Formula	Space group	System	Method	Result	lab value
InGaN$_2$	No. 160	-	DFT (PBEsol)	theoretical direct band gap 0.183 eV	In0.5Ga0.5N (alloy, wurtzite, P63mc): band gap = 1.75 eV (film, 295 K, optical absorption)
Li$_2$ZrN$_2$(10$\bar{1}$1) surface	No. 164	7.5 Å thick film	HSE06@PBE	surface ionization potential (IP) 4.10 eV	-
YPt$_2$Al$_2$	No. 139	-	DFT (r2SCAN)	integrated solar absorptance A$_{sol}$ of an optically flat surface 30 %; plasmonic quality factor −ε$_1$/ε$_2$ at 633 nm 1.13; reflectance at 633 nm 72 %; daylight transmittance at a film thickness of 10 nm 41 %; reflectivity difference ΔR between polarisations at λ = 633 nm 7 points; average interband ε$_2$ from 800 to 2500 nm 35.4	-
CoNiGe$_2$	No. 123	-	WC	theoretical band gap 0.00 eV	-